{"compound": "Ga8RhTi2", "space_group": "P4/mmm", "method": "r²SCAN, harmonic, at constant volume", "harmonic heat capacity CV at 298 K (r2SCAN) [J/(mol K)]": 261}
{"compound": "AlZn3", "space_group": "I4/mmm", "method": "r²SCAN+rVV10, harmonic, at constant volume", "harmonic heat capacity CV at 298 K (r2SCAN) [J/(mol K)]": 95.2}
{"compound": "AlAuYb", "space_group": "Pnma", "method": "r²SCAN, harmonic, at constant volume", "harmonic heat capacity CV at 298 K (r2SCAN) [J/(mol K)]": 71.4}
{"compound": "PtLaGe", "space_group": "P-6m2", "method": "r²SCAN, harmonic, at constant volume", "harmonic heat capacity CV at 298 K (r2SCAN) [J/(mol K)]": 72.9}
{"compound": "ZrCl4", "space_group": "C2/m", "method": "r²SCAN+D4, harmonic, at constant volume", "harmonic heat capacity CV at 298 K (r2SCAN) [J/(mol K)]": 115.0, "experiment": "ZrCl4 (P2/c): heat capacity 119.8 J/(mol K) (298.15 K, evaluated compilation)"}
{"compound": "BeIr2LuB", "space_group": "I4mm", "system": "element: Ir", "method": "r²SCAN, harmonic, at constant volume", "harmonic heat capacity CV at 298 K (r2SCAN) [J/(mol K)]": 104.0}
{"compound": "CsCl-type GaRh", "method": "r²SCAN, harmonic, at constant volume", "harmonic heat capacity CV at 298 K (r2SCAN) [J/(mol K)]": 47.2}
{"compound": "La2BaO4", "space_group": "Pnma", "system": "element: Ba", "method": "r²SCAN, harmonic, at constant volume", "harmonic heat capacity CV at 298 K (r2SCAN) [J/(mol K)]": 155.4}